Computed values

Formula, Space group, Functional, "a-axis lattice thermal conductivity at 300 K (BTE, HSE06) [W/m-K]", HSE06 phonon thermal conductivity in the b direction at 300 K from Boltzmann transport theory [W/m-K], HSE06 lattice thermal conductivity κ_lat in the c direction at 300 K from the phonon Boltzmann equation [W/m-K], "Phonon mean free path at which the normalized cumulative κL reaches 0.5 (BTE with HSE06, T = 300 K) [nm]", Average lattice thermal conductivity without isotope scattering at 300 K from the Boltzmann transport equation using HSE06 [W/m-K], Four-phonon scattering rate normalized to the total rate for heat-carrying phonons at 300 K (BTE at the HSE06 level) [%], expt.
spinel ZnGa₂O₄, -, hybrid DFT (HSE06), 23.34, 23.34, 23.34, 182.0, 23.70, 4.2, "thermal conductivity 22.1 W/(m K) (single crystal, 295 K, laser flash diffusivity), thermal conductivity 22.9 W/(m K) (single crystal, 295 K, 2-omega method)"
BiAl(BO3)2, C2, hybrid DFT (HSE06), 3.35, 1.40, 2.46, 14.2, 2.18, 34.1, -